First-principles data

tetragonal CsCd4As3 (P4/mmm, tetragonal), (101) surface plane, outermost layer a half-occupied layer of Cs, subsurface Cd by r2SCAN+rVV10 => azimuthally averaged tensile surface stress -0.1 N/m
MgAg2Cu (I4/mmm), +2.4% biaxial strain in the (110) plane by DFT-LDA (remark: doubtful) => strain energy 9.010 meV atom⁻¹
monoclinic Sc3RhGa3 (C2/m, monoclinic) by r²SCAN => 450 nm reflectance 45 %, 550 nm reflectance 49 %, 633 nm reflectance 52 %, 650 nm reflectance 52 %
Ti3CO2 (Fddd), (001) surface, ending in half a plane of Ti2O2 over Ti2CO by r²SCAN => surface energy 2.05 J m⁻²
HfZrO4 (HZO) (Pc, monoclinic), vacancy–tantalum complex (VZr–TaHf), an ordered alloy by HSE (remark: Ta_Hf–v_Zr can rearrange into a lower defect) => trap level Et − Ev (-/3-) 1.80 eV, trap depth Ec − Et (-/3-) 3.78 eV, trap level Et − Ev (3-/4-) 5.27 eV, trap depth Ec − Et (3-/4-) 0.32 eV
hexagonal Ti6BP2 (P-62m, hexagonal) by r²SCAN => real relative permittivity (n² − k²) at 633 nm -3.7, imaginary part of the relative permittivity at 633 nm 25
Y3Mg3PdCuAg (P-6) by r²SCAN => number of electrons in occupied 4d states per Y atom 2.3, normalized first moment of the occupied Y 4d projected density of states about EF -1.73 eV, number of electrons in occupied 4d states per Pd atom 9.3, normalized first moment of the occupied Pd 4d projected density of states about EF -3.49 eV, number of electrons in occupied 3d states per Cu atom 9.8, normalized first moment of the occupied Cu 3d projected density of states about EF -3.14 eV
cubic AlP (aluminum phosphide) (F-43m, cubic) by HSE => calculated bandgap 2.27 eV; vs observed: band gap = 2.42 eV (298 K)
triclinic Lu6IrBr10 (P-1, triclinic) by r2SCAN+rVV10 => iridium site moment -0.04 Bohr magnetons
K2TlW2Mo2O12 (P-4m2), double counting: following, kelvin: 600, wavelength: 555 by r2SCAN+DMFT at 600 K with no U on the anions => paramagnetic gap from the DMFT optics calculation 0.0 eV, ratio of DMFT to DFT optical spectral weight up to 0.5 eV 91 %, DMFT luminous transmittance of a 10 nm thick metallic film 84 %
orthorhombic S (sulfur) (Cmcm, orthorhombic), at 8 GPa by DFT-LDA (remark: without LO-TO splitting) => highest phonon wavenumber at q = 0 (without LO–TO splitting) 677 cm^-1; vs observed: S (orthorhombic S8, Fddd) at ambient pressure: highest zone-centre phonon = 470 cm⁻¹ (powder, Raman)
RbCeFeS3 (Cmcm) by r2SCAN+rVV10 => ΔHf -1.58 eV atom⁻¹
cubic MnPdAuIn (F-43m, cubic) by r²SCAN => ΔHf -0.41 eV atom⁻¹
trigonal Nb4V2Mo3 (P-3m1, trigonal), (0001) surface plane, 16.3 Å film by GGA-PBEsol => surface energy 3.17 J m⁻²
monoclinic Fe3Ge2O8 (P21/c, monoclinic) by r2SCAN+U => calculated bandgap 1.28 eV
NASICON-type RbSn2(PO4)3, interstitial hydrogen atom (H_i), in the growth that favours it most by r2SCAN with HSE06 band edges => formation energy E_f of the defect with charge +1 for a Fermi level at the top of the valence band -2.15 eV, formation energy E_f of the defect with charge 0 for a Fermi level at the top of the valence band 2.64 eV, formation energy E_f of the defect with charge -1 for a Fermi level at the top of the valence band 6.94 eV